Computed values

## BaSb2O4 (C2/m)
r2SCAN+rVV10 results
mean net atomic charge of Ba from Bader analysis: 1.62 e
mean net atomic charge of Sb from Bader analysis: 1.86 e
mean net atomic charge of O from Bader analysis: -1.33 e

## CuCo2La (R3m)
r2SCAN results
E_f: -0.02 eV/atom

## V6O13 (C2/m), (100) surface plane, terminated by half a layer of O, with O and V beneath
r2SCAN results
specific surface energy: 0.86 J/m²

## CsK2AsO4 (I-42m)
HSE06 results
E_f: -1.75 eV/atom

## SnPdS (Pca2_1), p-type transport
r2SCAN+SOC results
remark: The undoped crystal's own electrons and holes change the coefficient by 10 μV/K or more up to 10¹⁹ per cm³ at 300 K, up to 10²⁰ at 600 K and up to 10²⁰ at 900 K, and the second set's often at heavier doping and lower temperature too. Those values, of which some even have their sign reversed, hang on the gap, and on giving electrons and holes the same relaxation time. r2SCAN usually makes a gap too narrow. HSE06 gives these bands a gap of 0.33 eV
maximum power factor divided by relaxation time at 300 K: 20 ×10¹⁰ W/(m K² s)
maximum power factor divided by relaxation time at 600 K: 47 ×10¹⁰ W/(m K² s)
maximum power factor divided by relaxation time at 900 K: 61 ×10¹⁰ W/(m K² s)

## vacancy-ordered double perovskite Cs2TeI6
r2SCAN+SOC results
remark: The undoped crystal's own electrons and holes change the coefficient by 10 μV/K or more up to 10¹⁸ per cm³ at 900 K, and the second set's often at heavier doping and lower temperature too. Those values hang on the gap, and on giving electrons and holes the same relaxation time. r2SCAN usually makes a gap too narrow. HSE06 gives these bands a gap of 1.58 eV
thermoelectric power of the undoped crystal at 900 K: -562 μV/K

## ZnO2H2(001) (P2_12_12_1)/Na2Te(110) (Fm-3m) heterointerface
r2SCAN+rVV10 with HSE06 band edges results
valence band lineup (ZnO2H2 measured from Na2Te): -2.03 eV
conduction band lineup (ZnO2H2 measured from Na2Te): 0.17 eV

## Mo4Nb3Ta (Pmmm)
r2SCAN results
volume: 16.6 Å3/atom

## Fe2Y4In3 (P2/m)
LDA results
remark: doubtful: it includes the strain energy of another functional's geometry
E_f: -0.35 eV/atom

## PaCoRbS3 (Cmcm)
r2SCAN results
magnetisation μ_0M: 0.080 T
P(E_F): -100 %

## Cu3NaS2 (P-3m1)
r2SCAN+rVV10 results
density: 3.83 g/cm3
E_coh: 3.73 eV/atom

## Sc2PdAg (P4/mmm), (100) surface, ending in 2 Sc over PdAg
r2SCAN results
workfunction: 3.38 eV

## Zn2Te3O8 (C2/c), Te self-interstitial (Te(i))
HSE06 results
remark: further charges may be stable
transition level ε(4+/2+) measured from the VBM: 1.77 eV
transition level ε(4+/2+) measured down from the CBM: 2.98 eV
transition level ε(2+/0) measured from the VBM: 2.34 eV
transition level ε(2+/0) measured down from the CBM: 2.41 eV
transition level ε(0/2−) measured from the VBM: 3.30 eV
transition level ε(0/2−) measured down from the CBM: 1.45 eV

## UK2O4 (I4/mmm)
r2SCAN+rVV10+SOC results
volume: 17.4 Å3/atom
observed: volume = 17.62 Å³/atom (diffraction)

## ThGeTe (I4/mmm)
r2SCAN+rVV10 results
DOS at E_F: 0.20 per eV per atom

## Sc6RuAs2 (P-62m)
r2SCAN results
mean net atomic charge of Sc from Bader analysis: 1.34 e
mean net atomic charge of Ru from Bader analysis: -3.69 e
mean net atomic charge of As from Bader analysis: -2.17 e

## Er2S3 (Pnma), at 300 kelvin
r2SCAN results
median mean free path (MFP) of heat-conducting phonons: 25 nm
median velocity of the phonons responsible for heat conduction: 2.2 km/s
median relaxation time τ of the heat carriers: 11 ps

## D0a Cu3Ti, at 600 kelvin
r2SCAN results
remark: metallic, and in good metals electrons carry most of the heat; by r2SCAN, their part is 26 W/(m K) at 300 K; the lattice part leaves out scattering by electrons, so may be too high
κ_L,a: 3.2 W/m·K
lattice thermal conductivity along the b axis: 2.7 W/m·K
lattice part of the thermal conductivity along c: 3.0 W/m·K

## Fe4MnSiB2 (I4/mcm), (101) surface plane, B-terminated, with Fe beneath
r2SCAN results
workfunction: 4.65 eV

## P-3m1 PtSe2(0001) on Fm-3m BaSe(100)
r2SCAN+rVV10 results
minimum interfacial distance: 3.46 Å
interface dipole: 0.874 eV

## CoKO2 (P4/nmm), biaxially strained by +2% in the (001) plane
r2SCAN+rVV10 results
remark: not the ground state
volume: 14.5 Å3/atom
observed: unstrained CoKO2 (P4/nmm): volume = 14.36 Å³/atom (diffraction)

## SrSeO4 (I4_1/a)
r2SCAN results
density of states effective mass for electrons: 0.53 m0
effective density of states in the conduction band at 300 K: 9.7e+18 cm^-3
CB1–CB2 separation: 1.48 eV
effective hole mass: 8.8 m0
density-of-states mass m_d* for holes: 17 m0
N_V (300 K): 1.8e+21 cm^-3

## MnF2·2H2O (C2/m)
HSE06 results
largest sphere-integrated Mn moment magnitude: 4.28 Bohr magnetons

## Al2GaCu3Se6 (C2)
r2SCAN results
remark: signs depend on the cell's orientation
piezoelectric matrix element d34 (strain-charge form): 0.8 pC/N
piezoelectric matrix element d36 (strain-charge form): 0.5 pC/N

## γ-Ge3N4 (Fd-3m), biaxially strained by -0.8% in the (110) plane
r2SCAN50 results
absorption edge at α = 10 μm⁻¹: 7.473 eV
reflectance R at λ = 589 nm: 13.23 %
index of refraction at 589 nm: 2.143
extinction coefficient at 589 nm: 0.000
index of refraction at 193 nm: 2.463
extinction coefficient at 193 nm: 0.002
observed: unstrained Ge3N4 (Fd-3m): refractive index = 2.4 (Brillouin scattering combined with laser ultrasonics)

## β-AlIn0.5Ga0.5O3/β-Al1.5In0.5O3 heterojunction (substrate: β-AlIn0.5Ga0.5O3(010))
a dielectric-dependent hybrid+SOC results
remark: this method failed a lab check: barrier for holes
valence band lineup (β-AlIn0.5Ga0.5O3 measured from β-Al1.5In0.5O3): 0.160 eV

## InSb2S4Cl (C2/m), (001) surface plane, S-terminated, with In beneath, from the bulk band edges
r2SCAN+rVV10 results
surface EA: 4.55 eV

## InAg3Ca3 (C2/m)
r2SCAN results
occupation n_4d per Ag atom: 9.9
normalized first moment of the occupied Ag 4d projected density of states about E_F: -5.08 eV
occupation n_5s per In atom: 1.6
normalized first moment of the occupied In 5s projected density of states about E_F: -5.41 eV
occupation n_5p per In atom: 2.9
normalized first moment of the occupied In 5p projected density of states about E_F: -2.09 eV

## AgMg2Ca8 (C2/m)
r2SCAN results
resistivity–mean free path product along the worst axis: 19.1 ×10⁻¹⁶ Ω m²

## CaSr3O4 (Cmmm)
PBEsol results
E_f: -2.84 eV/atom

## Ru2GdB2 (Fddd)
r2SCAN results
resistivity–mean free path product along the worst axis: 48.3 ×10⁻¹⁶ Ω m²
spin polarization P of the electric current: -8 %

## Fe9Ta2Y (R-3m)
r2SCAN results
PDOS(E_F) of yttrium 4d orbitals per eV per atom of Y: 0.24
PDOS(E_F) of tantalum 5d orbitals per eV per atom of Ta: 0.74
PDOS(E_F) of iron 3d orbitals per eV per atom of Fe: 0.35